LaRhSi2 in Pnma, #62; r2SCAN; principal EFG component Vzz at the La site 1.79 ×10²¹ V/m²; electric field gradient asymmetry η at the lanthanum nucleus 0.26; absolute value of eQV_zz/h at the lanthanum nucleus 8.93 MHz; highest NQR transition frequency for La 1.90 MHz; principal EFG component Vzz at the Rh site -3.76 ×10²¹ V/m²; electric field gradient asymmetry η at the rhodium nucleus 0.69
Pd8GaSn2 in Immm, #71; r2SCAN; principal EFG component Vzz at the Ga site 4.90 ×10²¹ V/m²; electric field gradient asymmetry η at the gallium nucleus 0.87; absolute value of eQV_zz/h at the gallium nucleus 20.3 MHz; highest NQR transition frequency for Ga 11.3 MHz; principal EFG component Vzz at the Sn site -5.93 ×10²¹ V/m²; electric field gradient asymmetry η at the tin nucleus 0.06
AgAuSe in C2/m, #12; r2SCAN; principal EFG component Vzz at the Ag site 7.32 ×10²¹ V/m²; electric field gradient asymmetry η at the silver nucleus 0.56; principal EFG component Vzz at the Se site -11.6 ×10²¹ V/m²; electric field gradient asymmetry η at the selenium nucleus 0.40
Sb in Cmce; r²SCAN+rVV10; principal EFG component Vzz at the Sb site -13.4 ×10²¹ V/m²; electric field gradient asymmetry η at the antimony nucleus 0.00; absolute value of eQV_zz/h at the antimony nucleus 176 MHz; highest NQR transition frequency for Sb 52.9 MHz [observed: Sb (R-3m): quadrupole coupling = 71.613 MHz (for Sb, for ¹²¹Sb, at 298 K, by nuclear quadrupole resonance, on a polycrystal), NQR frequency = 21.51 MHz (for Sb, for ¹²¹Sb, at room temperature, by pulsed nuclear quadrupole resonance, on a powder)]